DFT results

According to r2SCAN meta-GGA, AgAu5Si in P4/mmm has an average volume per atom of 17.6 Å3/atom.
At the PET-OMat-S (machine-learned potential) level, ordered Si0.5Ge0.4Sn0.1 in Imm2 (ε_[001] = +2.4%, uniaxial) shows an average volume per atom of 23.3 Å3/atom.
At the r²SCAN+rVV10 level, ScBr2Cl in Immm shows an average volume per atom of 28.0 Å3/atom.
According to PET-OMAD-S (machine-learned potential), Ru4Al3Sn in Im-3m has an average volume per atom of 14.0 Å3/atom.
According to r2SCAN meta-GGA, Au6SnBi in Pmm2 has an average volume per atom of 20.4 Å3/atom.
According to r2SCAN meta-GGA, Cd8Mg2SeSTe8 in P1 (under an applied pressure of 1.5 GPa) has an average volume per atom of 32.0 Å3/atom.
Measurements on Ca3GeO (Pm-3m) at ambient pressure find a volume of 21.14 Å³/atom (diffraction). At the PBEsol+D3(BJ) level, cubic antiperovskite Ca3GeO in Pm-3m (at 2 GPa) shows an average volume per atom of 19.0 Å3/atom.
According to r2SCAN meta-GGA, Ti5Re4Al in R-3m has an average volume per atom of 15.1 Å3/atom.
At the MACE-MPA-0 (machine-learned potential) level, Ca2Ni2O5 in P4/mmm shows an average volume per atom of 11.9 Å3/atom.
According to r²SCAN-L, ordered CuS0.5Te0.5 in P-4m2 (+2.4% (100) biaxial strain) has an average volume per atom of 21.2 Å3/atom.
At the optPBE-vdW level, monoclinic sodium azide shows an average volume per atom of 14.4 Å3/atom.
According to HISS, K2HgSiSe4 in I-42m has an average volume per atom of 27.6 Å3/atom.